DFT results

r²SCAN gives RbCd3(CO3)4 [R32] a volume of 13.0 Å³ per atom.

DD-r2SCANH gives monoclinic BiCa2NbO6 [C2/m, no. 12] (uniaxial ε_[010] = -3%, ε_⊥ = 0) a computed smallest direct gap of 3.474 eV.

r²SCAN predicts that cubic GaRuTa6 [Pm-3, no. 200] has a unscreened plasma energy of free electrons of 4.00 eV, a lowest plasmon of 21.03 eV, a plasmonic quality −ε1/ε2 at 633 nm of 0.26, a sunlight absorbed by an opaque piece of 34 %, a daylight through a 10 nm film of 13 % and a mean interband ε2 from 800 to 2500 nm of 54.

r2SCAN+rVV10 predicts that Tl3Sc2InSe6 [C2/m] has an energy of formation of -1.17 eV per atom.

r2SCAN + spin-orbit coupling predicts that electrons in CaSb2Te4 [R-3m] (remark: The undoped crystal's own electrons and holes change the coefficient by 10 μV/K or more up to 10¹⁸ per cm³ at 600 K and up to 10¹⁹ at 900 K, and the second set's often at heavier doping and lower temperature too. Those values hang on the gap, and on giving electrons and holes the same relaxation time. r2SCAN usually makes a gap too narrow. HSE06 gives these bands a gap of 0.53 eV) has a highest power factor over relaxation time (with a coefficient of at least 100 microvolt per K, 300 K) of 2.2 ×10¹⁰ W/(m K² s).

r²SCAN predicts that orthorhombic Au3Ga2Sn [Pmma, no. 51] has a permittivity at 633 nm (ε1) of -13 and a permittivity at 633 nm (ε2) of 22.

r2SCAN with HSE06 band edges predicts that the carbon interstitial (C_i) in monoclinic O3W [P21/c, no. 14] (in the growth environment that most promotes this defect) (remark: further charges may be stable) has a formation energy with Fermi level in mid gap of -2.67 eV.

r²SCAN predicts that a carbon dopant on an oxygen site (C_O) (site 4 of 5) in monoclinic InO4V [C2/m, no. 12] (substituted fraction x = 1/16) (remark: doubtful: differences from other cells or methods may come from unequal k-meshes, smearings or other settings) has a largest spin moment on one atom of 0.956 μB.

r2SCAN+rVV10 gives monoclinic CaIrSr3 [C2/c, no. 15] a resistivity times mean free path along worst axis of 43.4 ×10⁻¹⁶ Ω m².

r²SCAN gives a neutral vacancy on the titanium sublattice (V_Ti) (8-fold site) in hexagonal In3Ti5 [P63/mcm, no. 193] (calculated in a cell of 32 atoms) a density of states within about 0.4 eV of the Fermi level of 1.173 states/eV per atom.

r2SCAN + spin-orbit coupling predicts that rhombohedral Cs2CuK3Sb2 [R-3m, no. 166] has a valence spin splitting of 0.00 meV, a valence spin splitting coefficient α of 0.00 eV Å, a conduction spin splitting of 0.00 meV and a conduction spin splitting coefficient α of 0.00 eV Å.

r2SCAN with HSE06 band edges gives a beryllium dopant on a boron site (Be_B) in stillwellite-type BGeLaO5 [P31, no. 144] (in the growth environment that most promotes this defect) a formation energy with Fermi level in mid gap of -0.32 eV.

r²SCAN gives tetragonal Pt2RhY [P4/mmm, no. 123] a field gradient Vzz (Y) of -1.22 ×10²¹ V/m², a field gradient's asymmetry (Y) of 0.00, a field gradient Vzz (Rh) of -3.64 ×10²¹ V/m² and a field gradient's asymmetry (Rh) of 0.00.

r²SCAN predicts that the (20-21) hexagonal Ga4LaPd6 surface [P-6m2, no. 187] (terminated by PdGa over Pd and, on the other side, terminated by Ga over Pd2Ga2) has a mean surface energy of 1.22 J/m² and a mean tensile surface stress averaged over directions of 1.8 N/m.

r2SCAN+rVV10 predicts that triclinic C7H13NO2 [P-1, no. 2] has a field gradient Vzz (N) of 2.56 ×10²¹ V/m², a field gradient's asymmetry (N) of 0.26, a quadrupole coupling size (N) of 1.26 MHz and a highest NQR line (N) of 1.03 MHz.

r2SCAN + spin-orbit coupling gives holes in monoclinic AsCa2O7V [Cm, no. 8] a Seebeck coefficient at 300 K (doping 1e+18 per cm³) of 673 μV/K, a Seebeck coefficient at 300 K (doping 1e+19 per cm³) of 475 μV/K, a Seebeck coefficient at 300 K (doping 1e+20 per cm³) of 283 μV/K and a Seebeck coefficient at 300 K (doping 1e+21 per cm³) of 131 μV/K.

r²SCAN gives monoclinic AlGa3Pd2Sc2 [Cm, no. 8] an electrons per atom (filled shells, Ga 4p) of 2.4, a band centre from the Fermi level (filled shells, Ga 4p) of -3.08 eV, an electrons per atom (filled shells, Al 3p) of 2.3 and a band centre from the Fermi level (filled shells, Al 3p) of -3.15 eV.

r²SCAN gives cubic B6Y [Pm-3m, no. 221] a highest mode slope of 10.3 cm-1/GPa, a highest mode Gruneisen parameter of 1.37, a least Gruneisen parameter of modes from 50 cm-1 of 0.02 and a bulk modulus of 179 GPa. In experiments on B6Y (Pm-3m), the bulk modulus is 165.9 GPa (cubic CaB6-type, 300 K, synchrotron X-ray diffraction in diamond anvil cell).

r2SCAN + spin-orbit coupling gives tetragonal MnNi4Pt4 [I4/mmm, no. 139] a spin magnetisation of 0.82 T.

r²SCAN gives HfTi3Cu2 [P4mm] a reflectance (450 nm) of 58 %, a reflectance (550 nm) of 60 %, a reflectance (633 nm) of 60 % and a reflectance (650 nm) of 60 %.

the study of doping limits (r2SCAN, against HSE06's band edges) predicts that hexagonal AlN2Nb [P63/mmc, no. 194] has a n-type doping limit below the conduction-band bottom of 0.32 eV.

PET-OMat-S (machine-learned potential) predicts that rhombohedral C5SiZr4 [R3m, no. 160] (remark: doubtful: it includes the strain energy of another functional's geometry) has an energy of formation of 0.22 eV per atom.

r2SCAN+rVV10 with HSE06 band edges predicts that P-4m2 AlInAs2(100) [zincblende (110)] on Pnma ThSe2(100) has a valence offset (film less substrate) of -0.08 eV and a conduction offset (film less substrate) of 0.26 eV.

r2SCAN+rVV10 and r2SCAN predicts that orthorhombic Ho2Se3 [Fddd, no. 70] has a hole Frohlich coupling of 1.67, a hole polaron binding of 43 meV, a hole polaron mass of 0.96 m_e and a mean longitudinal polar phonon of 25 meV.

r²SCAN gives huntite-type Al3B4O12Y a rms displacement at 298 K (Y, c) of 0.070 Å, a rms displacement at 298 K (Y, perpendicular to c) of 0.073 Å, a rms displacement at 298 K (Al, c) of 0.061 Å, a rms displacement at 298 K (Al, perpendicular to c) of 0.057 Å, a rms displacement at 298 K (B, c) of 0.070 Å and a rms displacement at 298 K (B, perpendicular to c) of 0.059 Å.

r2SCAN+rVV10 predicts that tetragonal Cl5Hg2U [I4/mmm, no. 139] has a states at the Fermi level of 0.19 per eV per atom.

HSE06 predicts that hexagonal Si2Ta has an elastic constant C33 of 511.3 GPa, an elastic constant C44 of 153.4 GPa, a Poisson's ratio (Hill average) of 0.187, a longitudinal speed of sound in a polycrystal of 6.736 km/s, a transverse speed of sound in a polycrystal of 4.180 km/s and an elastic Debye temperature of 564.1 K. As measured, it has a C33 of 467.7 GPa (resonant ultrasound spectroscopy), a C44 of 143.7 GPa (295 K, resonant ultrasound spectroscopy), a Poisson's ratio of 0.19 (295 K, resonant ultrasound spectroscopy) and a Debye temperature of 552 K (from elastic constants by resonant ultrasound spectroscopy).

LAK predicts that hexagonal La2O3 (uniaxial ε_[11-20] = +2%, ε_⊥ = 0) has an energy relative to the unstrained cell of 3.842 meV/atom and a uniaxial stress, positive in tension of 3.882 GPa.

r²SCAN predicts that tetragonal WZn3Zr4 [P4/mmm, no. 123] has a reflectance (450 nm) of 51 %, a reflectance (550 nm) of 50 %, a reflectance (633 nm) of 51 % and a reflectance (650 nm) of 50 %.

r²SCAN gives tetragonal GaRh3Sc4 [P4/mmm, no. 123] a states at the Fermi level per eV per atom of its element (Sc 3d) of 0.29, a states at the Fermi level per eV per atom of its element (Rh 4d) of 0.28, a states at the Fermi level per eV per atom of its element (Ga 4s) of 0.037 and a states at the Fermi level per eV per atom of its element (Ga 4p) of 0.25.

r2SCAN+rVV10 gives monoclinic C6H4BF3O2 [P21/c, no. 14] a volume of 9.5 Å³ per atom. When it is measured, the volume is 10.10 Å³/atom (100 K, diffraction).

r²SCAN gives monoclinic Ag3In2O12P3 [C2/c, no. 15] an energy above hull of 0.0 meV/atom, a cohesive energy of 4.73 eV/atom and a density of 5.64 g/cm³.